Q: What does r2SCAN+U give for K2Mo(BO3)2 in P-1?
A: The computed minimum direct band gap is 1.49 eV.

Q: What does GW (G₀W₀@HSE06) give for SiSe in Imma?
A: The computed minimum direct band gap is 1.45 eV, the QP renormalization factor Z_VBM is 0.78, the QP weight at the CBM is 0.79, the computed band-gap energy (incl. SOC) is 1.45 eV and the computed smallest same-k valence-to-conduction gap with SOC is 1.45 eV.

Q: What does hybrid DFT (HSE06) give for ordered MgSn0.5Ge0.5P2 in I-4?
A: The computed minimum direct band gap is 2.27 eV.

Q: What does hybrid DFT (HSE06) give for stannite-type Cu2ZnGeSe4?
A: The computed minimum direct band gap is 0.85 eV and the computed band-gap energy (incl. SOC) is 0.76 eV.
When Cu2ZnGeSe4 (tetragonal) is measured, the band gap is 1.63 eV. When Cu2ZnGeSe4 (I-4) is measured, the band gap is 1.38 eV (powder, diffuse reflectance).